Calculated properties

r²SCAN run on LuScPtAu (space group F-43m) finished: calculated band gap = 0.00 eV
r²SCAN run on tetragonal W4MnFeB4 (space group P4/mbm) finished: density = 13.97 g/cm³, cohesive energy = 6.86 eV/atom, states at Fermi level = 0.254 per eV per atom
PET-OMAD-S (machine-learned potential) run on trigonal calcium magnesium nitride (space group P-3m1) finished: bulk modulus = 109 GPa
PBEsol run on hexagonal Ag2CuIn (space group P-6m2) finished: elastic constant C13 = 72.24 GPa, elastic constant C33 = 146.6 GPa, elastic constant C44 = 30.23 GPa, Drude plasma energy (mean over directions) = 7.312 eV, Drude plasma energy (in the basal plane) = 6.979 eV, Drude plasma energy (along c) = 7.935 eV
r2SCAN+rVV10 run on tetragonal BaPbBr2F2 (space group P4mm) finished: formation energy = -2.67 eV per atom
r2SCAN run on GaAs:Be (40% GaP, [Be] = 10^18.25 cm⁻³, growth temperature 900 °C, anion share 0.4) finished: log10 of the holes per cm³ = 18.18, supersaturation = -0.987 eV
r²SCAN run on 2H-silicon, +1.5% (10-10) biaxial strain finished: volume = 20.6 Å³ per atom [experiment: unstrained Si (Fd-3m): volume 20.02 Å³/atom (diffraction)]
DD-RSH-CAM run on Li2BeH4 (space group I41/a) finished: calculated band gap = 6.93 eV
HSE06 run on rhombohedral K4PN3 (space group R3) finished: calculated least direct gap = 2.13 eV
r²SCAN run on hexagonal NaSnAs (space group P63mc) finished: density = 3.97 g/cm³, cohesive energy = 2.78 eV/atom
r2SCAN+rVV10 run on orthorhombic PuSBr (space group Pmmn) finished: largest atomic moment = 4.74 μB, magnetisation = 0.00 T, lead of parallel spins over the best other order = -3 meV per magnetic atom
PBE run on rhombohedral PdGaO2 (space group R-3m) finished: spin polarisation of the current, negative for the minority spin = 0.0 %, difference between the highest and the lowest plasma frequency = 3.32 eV
r2SCAN+U run on tetragonal K2CoF5 (space group P4/mmm) finished: calculated band gap = 2.40 eV
r²SCAN run on tetragonal LaCuAl3 (space group I4mm) finished: net magnetic moment = 0.00 μB per atom
r²SCAN run on orthorhombic thallium oxyfluoride (space group Pbcm) finished: density = 9.49 g/cm³, cohesive energy = 3.28 eV/atom, states at Fermi level = 0.02 per eV per atom [experiment: TlOF (cubic, I213): density 9.9 g/cm³]
strained cells' levels (r2SCAN, without spin-orbit coupling) run on rhombohedral Li6MgO4 (space group R-3m), temperature: 300, bands: hse06, carriers: holes, doping: 19 finished: holes' deformation potential = 2.8 eV
r²SCAN run on H-lanthanum borate (space group P21/m) finished: calculated band gap = 4.74 eV
PBEsol run on TiSiC2 (space group P-4m2) finished: lowest optical phonon at the zone centre (negative if imaginary) = 255.4 cm⁻¹, mean lattice thermal conductivity at 300 K = 80.74 W/(m K), lattice thermal conductivity across the c axis at 300 K = 96.83 W/(m K), mean lattice thermal conductivity at 300 K with a single isotope of each element = 87.56 W/(m K)
r2SCAN+U run on rhombohedral MgMn2ReO6 (space group R3) finished: formation energy = -2.15 eV per atom
r2SCAN+rVV10 with independent particles and G0W0's gap, where absorption reaches 1 per μm run on monoclinic HfGeTe2Se (space group P21/m), gap: G0W0, wavelength: 1064, thickness: 500 (remark: by direct transitions alone, 0.31 eV above the indirect gap) finished: photon energy at which absorption reaches 1 per μm = 0.96 eV
PBEsol against the same structure run on hexagonal ScPdAs (space group P-62m), compare: structure finished: energy in PBEsol above the lower structure in its try's report = 13 meV per atom
r²SCAN run on GaAlAs2 (space group R-3m) finished: lattice constant a = 3.758 Å, lattice constant c = 18.33 Å, density = 5.479 g/cm³, mean distance to the nearest neighbour = 2.640 Å
PBEsol run on Cu2As2O7 (space group C2/m) finished: density = 4.70 g/cm³ [experiment: Cu2As2O7 (monoclinic): density 4.67 g/cm³]
r2SCAN+rVV10 run on hexagonal europium hydroxide (remark: the magnetic order is undecided) finished: largest atomic moment = 5.97 μB, magnetisation = 1.12 T, lead of parallel spins over the best other order = 0.0 meV per magnetic atom